Simulation summary

Within HSE06, NaTaO2 in P63/mmc is found to have a calculated VBM–CBM gap of 2.33 eV.
rhombohedral Ba$_{2}$NiTcO$_{6}$ in R$\bar{3}$m was studied in HSE06, where its calculated VBM–CBM gap equals 1.29 eV.
Within r2SCAN0, pyrite-type OsTe$_{2}$ is found to have a calculated VBM–CBM gap of 1.40 eV.
orthorhombic YSc$_{2}$Cu in Pnma was studied in r²SCAN, where its calculated VBM–CBM gap equals 0.00 eV.
frankdicksonite (BaF$_{2}$) was studied in HSE06, where its calculated VBM–CBM gap equals 8.76 eV. Experiment gives BaF2 (Fm-3m) a band gap of 10.59 eV (fluorite, low temperature).
cubic Rb$_{2}$LiSbF$_{6}$ in Fm$\bar{3}$m was studied in HSE06, where its calculated VBM–CBM gap equals 5.45 eV.
trirutile CoTa$_{2}$O$_{6}$ was studied in GW (G0W0 from r2SCAN), where its calculated VBM–CBM gap equals 3.09 eV. As measured, CoTa2O6 (P42/mnm) has an optical gap of 3.22 eV (taking the gap as direct, at an unstated temperature, by diffuse reflectance, on a powder).
monoclinic ScSnF$_{7}$ in P2$_{1}$/c was studied in HSE06, where its calculated VBM–CBM gap equals 7.68 eV.
orthorhombic LiGaTe$_{2}$ in Pna2$_{1}$ was studied in r2SCANh, where its calculated VBM–CBM gap equals 2.50 eV. Measurements on LiGaTe2 (chalcopyrite, I-42d) find a band gap of 2.31 eV.
tetragonal CdPb$_{4}$S$_{3}$Se$_{2}$ in I4/mmm was studied in r²SCAN, where its calculated VBM–CBM gap equals 1.00 eV.
Within r²SCAN, tetragonal ZnSe in P4$_{2}$/mnm is found to have a calculated VBM–CBM gap of 2.00 eV. As measured, ZnSe (F-43m) has a band gap of 2.67 eV (300 K, direct).
Within HSEsol, Zn3WN4 in I-42m is found to have a calculated VBM–CBM gap of 3.22 eV. When Zn3WN4 (Pmn21) is measured, the band gap is 4.0 eV (powder, diffuse reflectance).
orthorhombic CsMg$_{3}$ZnPAs$_{2}$ in Pmm2 was studied in GW (G0W0 from r2SCAN), where its calculated VBM–CBM gap equals 2.05 eV.
rhombohedral Ba$_{2}$ZrTaS$_{6}$ in R$\bar{3}$m was studied in r²SCAN, where its calculated VBM–CBM gap equals 0.11 eV.
PrYO3 in Pnma was studied in r2SCAN+U (remark: 4f levels left out), where its calculated VBM–CBM gap equals 5.37 eV.
Within BLYP, tetragonal CdSc$_{2}$CSn in P4/mmm is found to have a calculated VBM–CBM gap of 0.00 eV.
Within HSE06, trigonal Pb$_{5}$ZnSeTe$_{5}$ in P3m1 is found to have a calculated VBM–CBM gap of 1.05 eV.
Within HSE06, Hg2Zn3S2Se3 in Imm2 is found to have a calculated VBM–CBM gap of 1.02 eV.
Within MS2, SnSe3 in P4/nmm is found to have a calculated VBM–CBM gap of 0.00 eV.
Within HSE06, monoclinic Li$_{3}$Sr$_{3}$La$_{5}$O$_{12}$ in Pm is found to have a calculated VBM–CBM gap of 4.44 eV.
hexagonal Fe$_{3}$Sn$_{2}$Ge in P6/mmm (spins up-up-down) was studied in r²SCAN, where its calculated VBM–CBM gap equals 0.00 eV.
Within r²SCAN, tetragonal ScSbSe in P4/nmm is found to have a calculated VBM–CBM gap of 0.00 eV.
triclinic C$_{10}$H$_{17}$Cl$_{3}$CuN$_{4}$O in P$\bar{1}$ was studied in HSE06, where its calculated VBM–CBM gap equals 3.18 eV.
tetragonal Am$_{2}$ReO$_{5}$ in I4/m was studied in HSE06, where its calculated VBM–CBM gap equals 1.78 eV.
Within r²SCAN, Li2Ni12P7 in P-6 is found to have a calculated VBM–CBM gap of 0.00 eV.
orthorhombic CoCO$_{3}$ in Pnma was studied in HSE06, where its calculated VBM–CBM gap equals 4.75 eV.
Within PBEsol, triclinic Ag$_{2}$InGaSeTe$_{3}$ in P1 (at 2 GPa) is found to have a calculated VBM–CBM gap of 0.24 eV.
orthorhombic Y$_{2}$AlTe in Cmcm was studied in HSE06, where its calculated VBM–CBM gap equals 0.00 eV.
rhombohedral SnBiSb$_{2}$ in R$\bar{3}$m was studied in r2SCAN+rVV10, where its calculated VBM–CBM gap equals 0.00 eV.
Within r²SCAN, Fe6CoSi in R-3m is found to have a calculated VBM–CBM gap of 0.00 eV.
Within HSE06, rhombohedral In$_{3}$Te$_{2}$ in R$\bar{3}$m (at 3 GPa) is found to have a calculated VBM–CBM gap of 0.00 eV.
Within LDA, rhombohedral Mg$_{4}$HgSTe$_{4}$ in R3m (on the lattice of Cd4HgSTe4) is found to have a calculated VBM–CBM gap of 0.64 eV.